Computed values

Formula  Symmetry  System  Functional  Mean atomic volume [Å³/atom]  experiment
Mn$_5$Sc$_3$Ti$_4$O$_{16}$  P2  -  r²SCAN  11.7  -
Nb2O5  Pmmn  -  r²SCAN  14.0  Nb2O5 (C2/c): volume = 11.91 Å³/atom (diffraction)
half-Heusler TiPtSn  F-43m  -  PET-MAD (a learned potential that was trained on r2SCAN), at its own relaxed structure and not DFT's  19.8  volume = 19.48 Å³/atom (diffraction)
Sc$_4$S$_3$O$_4$  Amm2  -  r²SCAN  14.1  -
La$_3$OsO$_8$  P$\bar{1}$  -  r²SCAN  14.0  -
L12 Cu3Au  Pm-3m  -  SCAN  12.8  volume = 13.08 Å³/atom (diffraction)
Ba$_2$Zn$_5$Sn  Cmcm  -  r²SCAN  24.9  -
LuNbO4  I41/amd  at 6 GPa  optB88-vdW  13.6  -
V$_3$Si$_{0.25}$Sb$_{0.75}$  Pm$\bar{3}$n  disordered solid solution  r²SCAN  14.3  -
Sc$_2$S$_2$Se  Immm  -1% uniaxial deformation along [001]  LDA  21.2  -
LiSc$_2$Ir  Fm$\bar{3}$m  -  r²SCAN  17.3  -
CsAuCmTe$_3$  Cmcm  -  r2SCAN+rVV10  35.3  -